First-principles data

As measured, unstrained Y (P63/mmc) has a volume of 33.01 Å³/atom (diffraction). When hexagonal close-packed Y (+1.5% biaxial strain in the (0001) plane) is calculated with GGA-PBEsol, the atomic volume is 32.0 Å3/atom.
When Al2PAs [R-3m] is calculated with vdW-DF, the atomic volume is 18.6 Å3/atom.
We ran r²SCAN on Ni₇Zn₉ [P4/mmm, no. 123] and found that its atomic volume is 11.8 Å3/atom.
When TaVSi [P3m1, no. 156] is calculated with LDA, the atomic volume is 15.2 Å3/atom.
We ran r2SCAN+U+rVV10 on CoI₂ [I4̄2d, no. 122] and found that its atomic volume is 36.0 Å3/atom.
We ran HSE on CsBeSF [P6̄m2, no. 187] and found that its atomic volume is 26.3 Å3/atom.
When Ca₃Ag₂Zn₂P₄ [P3̄m1, no. 164] is calculated with r2SCAN+rVV10, the atomic volume is 20.0 Å3/atom.
In experiments on Ta2B (I4/mcm), the volume is 13.56 Å³/atom (diffraction). When Ta₂B [P3̄m1, no. 164] is calculated with PET-OMat-S (machine-learned potential), the atomic volume is 14.6 Å3/atom.
When BaRh₆Bi₄ [P6̄m2, no. 187] is calculated with r²SCAN, the atomic volume is 20.4 Å3/atom.
We ran r²SCAN on VNi₂P₂ [R3̄m, no. 166] and found that its atomic volume is 12.2 Å3/atom.
In experiments on unstrained Mg2Si (Fm-3m), the volume is 21.22 Å³/atom (diffraction). When antifluorite Mg₂Si (+2.4% uniaxial strain along [111]) is calculated with GGA-PBEsol, the atomic volume is 21.4 Å3/atom.
In the lab, PdAs2 (Pa-3) shows a volume of 17.87 Å³/atom (diffraction). We ran r²SCAN on PdAs₂ [C2/c, no. 15] and found that its atomic volume is 19.9 Å3/atom.
We ran r2SCAN+rVV10 on CaPb₂UO₆ [P2₁/c, no. 14] and found that its atomic volume is 15.3 Å3/atom.
When Cr3Fe3GeAs2 [P-62m] is calculated with GGA-PBE, the atomic volume is 13.0 Å3/atom.
We ran PET-OMat-S+D3(BJ) (machine-learned potential) on MgZn₃O₄ [P3m1, no. 156] and found that its atomic volume is 12.1 Å3/atom.
We ran vdW-DF3-opt2 on YOBr [R3̄m, no. 166] and found that its atomic volume is 20.8 Å3/atom.
When unstrained AuCu (P4/mmm) is measured, the volume is 14.39 Å³/atom (diffraction). When L10 AuCu (+1% biaxial strain in the (001) plane) is calculated with EAM (force field), the atomic volume is 14.4 Å3/atom.
When PdPtCd₂ [P4/mmm, no. 123] is calculated with r²SCAN, the atomic volume is 16.9 Å3/atom.
We ran vdW-DF-cx on AsTe [C2/m, no. 12] and found that its atomic volume is 27.1 Å3/atom.
We ran r2SCAN+rVV10 on VO₂(ClO₂) [P1, no. 1] and found that its atomic volume is 13.1 Å3/atom.
We ran r2SCAN+D4 on NbSiSeBr7 [C2] (no spin) and found that its atomic volume is 31.7 Å3/atom.
In the lab, unstrained MgY (Pm-3m) shows a volume of 27.37 Å³/atom (diffraction). We ran CHGNet 0.3.0 (machine-learned potential) on B2 MgY [Pm3̄m, no. 221] (+2.4% uniaxial strain along [110]) and found that its atomic volume is 27.6 Å3/atom.
We ran r2SCAN+rVV10 on CaLaCo₄B₄ [P4/mmm, no. 123] and found that its atomic volume is 12.6 Å3/atom.
As measured, V3Si (Pm-3n) at ambient pressure has a volume of 13.30 Å³/atom (diffraction). When A15 V3Si [Pm-3n] (at 3 GPa) is calculated with GGA-PBEsol, the atomic volume is 12.4 Å3/atom.
When BaRuOsO6 [P-6c2] is calculated with r²SCAN, the atomic volume is 15.0 Å3/atom.
Experimentally, Ba (Im-3m) at ambient pressure has a volume of 62.50 Å³/atom (5 K, diffraction). We ran revTPSS on Ba [Im-3m] (at 6 GPa) and found that its atomic volume is 40.3 Å3/atom.
In the lab, AlN (P63mc) at ambient pressure shows a volume of 10.43 Å³/atom (diffraction). When wurtzite AlN (at 3 GPa) is calculated with GGA-PBEsol, the atomic volume is 10.3 Å3/atom.
We ran SCAN on rock-salt MgSe [Fm-3m] and found that its atomic volume is 20.3 Å3/atom.
When Sr₂NH [R3̄m, no. 166] is calculated with r²SCAN, the atomic volume is 19.8 Å3/atom.
We ran HSE on LiAl(CN₂)₂ [C2/m, no. 12] and found that its atomic volume is 9.8 Å3/atom.
We ran GGA-PBEsol on In₃GaN₄ [P4̄m2, no. 115] and found that its atomic volume is 14.4 Å3/atom.
When LiYSe₂ [Cm, no. 8] is calculated with r2SCAN+rVV10, the atomic volume is 22.9 Å3/atom.